Simulation summary

## Sn5As4Se (#12)
DFT (r2SCAN) results
plasma frequency: 7.19 eV
rms Fermi velocity: 10.8 ×10⁵ m/s
resistivity times mean free path: 10.6 ×10⁻¹⁶ Ω m²
lowest plasma frequency: 7.04 eV
highest plasma frequency: 7.38 eV
resistivity times mean free path along best axis: 10.2 ×10⁻¹⁶ Ω m²

## Sm2ZnGa (#123)
PET-OMat-S (machine-learned potential) results
volume: 24 Å³/atom

## BaSrGaGeN (P21/m)
r²SCAN+rVV10 results
bulk modulus: 49 GPa

## Zr2Cd (#139)
DFT (r2SCAN) results
mean on site force constant (Zr): 112 N/m
mean on site force constant (Cd): 70 N/m

## manganese mononitride (#87), (110) surface, 15.8 Å thick
DFT (r2SCAN) results
work function: 5.4 eV

## InP0.875Sb0.125/Hg0.375Zn0.625Se on InP(110)
HSE06 with spin–orbit coupling results
remark: this method failed a lab check: barrier for electrons
electron barrier from the first layer into the second: -0.326 eV

## Lu3As2Se (#139), spin-orbit: if heavy
the Boltzmann equation for a metal (on r²SCAN's electron-phonon coupling, with PBEsol's spin-orbit correction) results
phonon-limited resistivity at 300 K: 17.07 μΩ cm
phonon-limited resistivity at 300 K along the best direction in r2SCAN, with any correction for spin-orbit coupling: 16.89 μΩ cm
ratio of the highest to the lowest resistivity by direction in r2SCAN, with any correction for spin-orbit coupling: 1.03
mean free path of electrons at 300 K in r2SCAN, with any correction for spin-orbit coupling: 13.0 nm
Drude lifetime of the electrons at 300 K in r2SCAN, with any correction for spin-orbit coupling: 14.1 fs
resistivity at 300 K of a square wire 8 nm wide in r2SCAN, with any correction for spin-orbit coupling: 34.6 μΩ cm

## Sc3Zn2Ge (#164)
PET-MAD-S 1.6 (machine-learned potential) results
formation energy: -0.6 eV/atom

## TiCr2B2 (#139)
DFT (r2SCAN) results
mean Bader charge (Ti): 1.55 e
mean Bader charge (Cr): 0.41 e
mean Bader charge (B): -1.18 e

## VMoFe2 (P4/mmm)
DFT (r2SCAN) results
absorption of a small sphere in water (400 to 700 nm): 11 μm²/μm³
absorption of a small sphere in water (700 to 1350 nm): 3.8 μm²/μm³

## LiMnO(AsO4) (#2), at 300 kelvin
r²SCAN+U results
lattice thermal conductivity within one 100 nm grain (a): 4.9 W/(m K)
lattice thermal conductivity within one 100 nm grain (b): 5.0 W/(m K)
lattice thermal conductivity within one 100 nm grain (c): 5.3 W/(m K)

## Hf2Ta2C3 (#12), (100) surface, outermost layer half a layer of C, subsurface HfTa
DFT (r2SCAN) results
work function: 4.9 eV

## Zn2TaN3 (#36)
DFT (r2SCAN) results
remark: signs depend on the cell's orientation
ions' part of the Pockels coefficient (r33): -1.12 pm/V
ions' part of the Pockels coefficient (r42): 0.66 pm/V
ions' part of the Pockels coefficient (r51): 0.42 pm/V
ions' part of the Pockels coefficient (r23): 0.30 pm/V
ions' part of the Pockels coefficient (r13): 0.00 pm/V

## CuGaTeS (#9), (11-1) surface, outermost layer Cu, subsurface S, from the bulk band edges
hybrid DFT (HSE06) results
surface electron affinity: 4.0 eV

## Sc3Ti2GaCo6 (#71)
PET-OMat-S (machine-learned potential) results
bulk modulus: 138 GPa

## trisilver arsenate (#161)
DFT (r2SCAN) results
shear modulus: 12.2 GPa
Young's modulus: 34.8 GPa
Poisson ratio: 0.43
density: 6.63 g/cm³
hydrostatic bulk modulus: 77.4 GPa
universal anisotropy index: 0.70
lab value: Ag3AsO4 (phase not stated): density 6.657 g/cm³ (298 K, cubic)

## MnSc2O4 (#227)
r²SCAN+U and HSE06 results
static dielectric constant: 15

## Pmc21 AlGaN2(010) [wurtzite (10-10)] on Immm Rb2PtS2(011)
r²SCAN+rVV10 with HSE06 band edges results
valence offset (film less substrate): -1.70 eV
conduction offset (film less substrate): 0.28 eV

## boron nitride (#187), uniaxially strained by -4.5% along [1-100], zero transverse strain
r²SCANh results
theoretical smallest direct gap: 5.960 eV
lab value: BN (hexagonal (h-BN), P63/mmc): smallest direct gap 6.45 eV (film, doped, 300 K, photocurrent excitation spectroscopy)

## Sr2LaTaO6 (#12)
AM05 results
formation energy: -3.2 eV/atom

## C10H6Cl4O2P2 (#4)
r²SCAN+rVV10 results
formation energy: -0.4 eV/atom

## rubidium fluorosulfite (#11)
DFT (r2SCAN) results
remark: without LO-TO splitting
highest zone-center phonon frequency: 1186 cm-1

## Rb2PdSe16 (#117)
r²SCAN+rVV10 results
theoretical least direct gap: 1.24 eV

## Mg5ZnO6 (#10)
M06 results
theoretical smallest direct gap: 6.638 eV

## Er4Rh7Sb6 (Im-3m)
DFT (r2SCAN) results
shear modulus: 61.2 GPa
Young's modulus: 160 GPa
Poisson ratio: 0.30
density: 10.7 g/cm³
hydrostatic bulk modulus: 136 GPa
universal anisotropy index: 0.06

## 2H-MoS2 (P63/mmc), C on S's site next to a vacancy of S
DFT (r2SCAN) results
binding energy (positive if they attract) (C_S(0) + v_S(0) → C_S–v_S(0)): 1.24 eV
binding energy (positive if they attract) (C_S(-1) + v_S(0) → C_S–v_S(-1)): 1.00 eV
binding energy (positive if they attract) (C_S(-1) + v_S(-1) → C_S–v_S(-2)): 0.52 eV

## GdTi4Fe5 (#83)
DFT (r2SCAN) results
formation energy: 0.0 eV/atom

## Ga4SbAs3 (P-43m), self-trapped hole
r²SCAN+rVV10 results
remark: no self-trapped carrier was found
trapping energy: 0.00 eV

## Zn2Te3O7(TeO3) (Pnma)
hybrid DFT (HSE06) results
theoretical least direct gap: 3.96 eV
theoretical band gap with spin-orbit coupling: 3.90 eV
theoretical least direct gap with spin-orbit coupling: 3.90 eV

## C7H5ClN2O (#14)
r²SCAN+rVV10 shifted to the HSE06 gap results
refractive index at 589 nm (along b): 1.63
refractive index at 589 nm (nearly perpendicular to the bc plane): 1.86
refractive index at 589 nm (at 10° from c): 2.19

## CaPt2Zn3 (#191)
DFT (r2SCAN) results
electrons per atom (filled shells, Pt 5d): 9.4
band centre from the Fermi level (filled shells, Pt 5d): -3.52 eV
electrons per atom (filled shells, Zn 3d): 10
band centre from the Fermi level (filled shells, Zn 3d): -7.59 eV

## Y2BeO4 (#62), n-type conduction
r²SCAN with spin–orbit coupling results
Seebeck coefficient at 300 K (doping 1e+18 per cm³): -416 μV/K
Seebeck coefficient at 300 K (doping 1e+19 per cm³): -224 μV/K
Seebeck coefficient at 300 K (doping 1e+20 per cm³): -76 μV/K